Calculated properties

Ir2ZnGa [P4/mmm, tetragonal] by DFT-r2SCAN -> rigidity modulus 109 GPa, Young's modulus (Y) 284 GPa, Poisson ratio (ν) 0.31, ρ 15.8 g/cm^3, B 243 GPa, universal anisotropy index (5G_V/GR + KV/KR − 6) 0.11
RbCO2N4 [C2/c, monoclinic] by DFT-r2SCAN -> vibrational Helmholtz energy A_vib at 50 K 112 meV per atom, vibrational Helmholtz energy A_vib at 100 K 109 meV per atom, vibrational Helmholtz energy A_vib at 200 K 97 meV per atom, vibrational Helmholtz energy A_vib at 298 K 79 meV per atom, vibrational Helmholtz energy A_vib at 600 K -4 meV per atom, vibrational Helmholtz energy A_vib at 1000 K -161 meV per atom
hafnium(IV) silicate [I41/amd, tetragonal], yttrium-for-hafnium substitution complexed with hydrogen at an interstitial site (Y_Hf–H_i) by DFT-r2SCAN -> Eb (energy cost of separating the pair) for (Y_Hf–H_i)⁰ from Y_Hf¹⁻ + H_i¹⁺ 0.49 eV, Eb (energy cost of separating the pair) for (Y_Hf–H_i)²⁻ from Y_Hf¹⁻ + H_i¹⁻ -0.25 eV
Cd2ZnS3 [Imm2] by a thermal average over PBEsol's bands (fitted to HSE06's, with spin-orbit coupling) (remark: not converged) -> valence-band conductivity effective mass based on HSE06 bands 0.919 mₑ
Ti3Rh6Al [P21/m, monoclinic] by DFT-r2SCAN -> enthalpy of formation -0.85 eV atom⁻¹
SrBi2Cu2O4Se2 [I4/mmm, tetragonal] by r2SCAN+rVV10 -> ε″ (interband, 0.5 eV) 14, ε″ (interband, 0.75 eV) 11, ε″ (interband, 1 eV) 7.7, ε″ (interband, 1.25 eV) 2.1, ε″ (interband, 1.5 eV) 0.67, ε″ (interband, 2 eV) 0.92
YInV2O8 [I-4] by DFT-PBEsol (remark: without LO-TO splitting) -> highest phonon wavenumber at q = 0 (without LO–TO splitting) 820 cm-1
3R-molybdenum sulfoselenide [R3m, rhombohedral], T = 300 K by r2SCAN+rVV10 -> heat-carrier mean free path (median) 140 nm, median velocity of the phonons responsible for heat conduction 3.2 km/s, median heat-carrier lifetime 31 ps
SnGe3Te4 [R3m, rhombohedral] by r2SCAN+rVV10 -> rigidity modulus 24.1 GPa, Young's modulus (Y) 59 GPa [observed: SnGe3Te4 (alloy, R3m): shear modulus 16.5 GPa (resonant ultrasound spectroscopy at room temperature), Young's modulus 42.9 GPa (resonant ultrasound spectroscopy at room temperature)]
TaPd3 [Pmmn, orthorhombic], constrained to the TaNi3 lattice by EAM (force field) -> VRH shear modulus G 127.9 GPa, Young's modulus E in the Hill approximation 360.9 GPa, Poisson's ratio νH in the Hill approximation 0.411, longitudinal wave speed cL in a polycrystal 6.964 km/s, polycrystalline shear wave velocity 2.711 km/s, ΘD (elastic) 400.4 K
BaSrCuGeSi2 [Fmmm, orthorhombic] by DFT-r2SCAN -> ħΩ_p 1.6 eV, rms electron speed at EF 0.42 ×10⁶ m/s, N_↑(EF) + N_↓(EF) 0.14 per eV per atom, λe-ph 0.15, transport e-ph coupling strength (λtr) 0.16, phonon energy at which the cumulative transport electron-phonon coupling reaches half its total 22 meV
Ba2SrTeO6 [R-3, rhombohedral], fluorine-for-oxygen substitution (F_O), at the chemical potential limit most favorable to the defect by r2SCAN with HSE06 band edges -> defect formation energy at the valence band maximum (q = +1) -1.75 eV, defect formation energy at the valence band maximum (q = 0) 2.16 eV, defect formation energy at the valence band maximum (q = -1) 5.67 eV